DFT results

## ordered Ta0.5Nb0.5C (#164), Cl-for-C substitution (next to 4 Nb and 1 Ta), 1/16 substitution
rev-vdW-DF2 results
density of electronic states g(E) within roughly 0.4 eV on either side of the Fermi level: 0.387 states/eV per atom

## CoNiIr2 (#12)
r2SCAN with spin–orbit coupling results
magnetocrystalline anisotropy constant: 11.2 MJ/m³
anisotropy energy E_ani: 1.8 meV per magnetic atom
μ₀H_a: 34 T
hardness parameter κ: 4.57
theoretical (BH)_max: 134 kJ/m³
spin part of the magnetisation: 0.82 T

## Bi4FeS7 (#12)
r2SCAN meta-GGA results
K/G: 1.71
P-wave velocity V_P: 3.28 km/s
shear-wave speed c_s: 1.88 km/s
mean sound velocity v_m: 2.09 km/s
Θ_D: 214 K
lower limit of lattice thermal conductivity: 0.46 W/m·K

## AuIn5Te8 (#5)
r2SCAN+rVV10 results
remark: without LO-TO splitting
highest-frequency Γ mode without LO–TO splitting: 179 1/cm

## Cu8Fe2O5(PO4)4 (#5)
r2SCAN+U and HSE06 results
elastic stiffness constant C46: -3.7 GPa

## LiO2 (P21/c)
r2SCAN meta-GGA results
average atomic basin volume of lithium from Bader analysis: 3.1 Å^3
average atomic basin volume of oxygen from Bader analysis: 14.1 Å^3

## C (#227), substitutional S next to substitutional S
HSE06 hybrid DFT results
remark: shallow levels aren't counted
most negative stable charge state: -2 e

## Cu(C2SO4F3)2·4H2O (#2)
r2SCAN+U+rVV10 results
first-neighbor distance r(H–O): 0.97 Å
first-neighbor distance r(C–O): 1.24 Å
first-neighbor distance r(C–F): 1.34 Å
first-neighbor distance r(S–O): 1.42 Å
first-neighbor distance r(S–F): 1.57 Å
first-neighbor distance r(Cu–O): 1.96 Å

## Cu2CdSnSeS3 (Cm), at 300 K
r2SCAN meta-GGA results
κ_L: 5.3 W/m·K
lattice thermal conductivity κ_l in the absence of isotopic disorder: 5.4 W/m·K
lattice thermal conductivity of a polycrystal with 100 nm grains: 2.3 W/m·K
lattice contribution to the thermal diffusivity: 3.0 mm²/s
C_V per unit volume: 1.75 MJ/(m³ K)
heat-capacity-weighted mean anharmonic linewidth relative to frequency (%): 3.2

## K2Ag2NpSe4 (C2/m)
HSE06 hybrid DFT results
theoretical band gap: 1.4 eV

## RbTlMoS4 (Cmcm)
r2SCAN+rVV10 results
density of states effective mass for electrons: 0.52 m₀
effective density of states in the conduction band at 300 K: 9.5e+18 per cm³
splitting between the lowest and second-lowest conduction bands: 0.43 eV
effective mass of a hole (m*_h): 1.1 m₀
m*_DOS,h: 1.8 m₀
effective DOS N_v (T = 300 K): 6e+19 per cm³

## BaSr4Ti5O15 (#123)
r2SCAN meta-GGA results
density of states effective mass for electrons: 2.2 m₀
effective density of states in the conduction band at 300 K: 7.9e+19 per cm³
splitting between the lowest and second-lowest conduction bands: 0.00 eV
effective mass of a hole (m*_h): 2.1 m₀
m*_DOS,h: 5.1 m₀
effective DOS N_v (T = 300 K): 2.9e+20 per cm³

## SrMg3Rh (#11)
r2SCAN meta-GGA results
unscreened intraband plasma energy: 3.99 eV
lowest bare plasma energy over all polarisations: 3.57 eV
energy of the lowest-lying plasmon: 8.59 eV
Q_LSP (−ε′/ε″) at 633 nm: 0.92
α_s (opaque sample): 31 %
visible transmittance T_vis at a film thickness of 10 nm: 37 %

## BaAg2As2 (#139)
DFT (PBEsol) results
mean atomic volume: 23 Å3/atom
measured: volume 23.02 Å³/atom (295 K, diffraction)

## Rb3Er(PO4)2 (#164), p-type carriers
r2SCAN with spin–orbit coupling results
remark: The holes are so heavy that they may hop rather than move in bands, which the calculation assumes
thermopower S with 1e+18 carriers/cm³ at 300 K: 794 uV/K
thermopower S with 1e+19 carriers/cm³ at 300 K: 596 uV/K
thermopower S with 1e+20 carriers/cm³ at 300 K: 398 uV/K
thermopower S with 1e+21 carriers/cm³ at 300 K: 201 uV/K

## GaP (#194)
RPA@r2SCAN results
ΔH_f: 0.0 eV per atom
measured: GaP (cubic, F-43m): formation enthalpy -102.5 kJ/mol (298 K)